{"formula": "HfZrRu2Sb2", "sg": "P-4m2", "xc": "r2SCAN+SOC", "cell volume per atom [Å3/atom]": 20.8}
{"formula": "C4H3Cl2NS", "sg": "P2_1/c", "case": "at 6 GPa", "expt.": "C4H3Cl2NS (P21/c) at ambient pressure: volume 15.05 Å³/atom (293 K, diffraction)", "xc": "HSE06+D3(BJ)", "cell volume per atom [Å3/atom]": 11.2}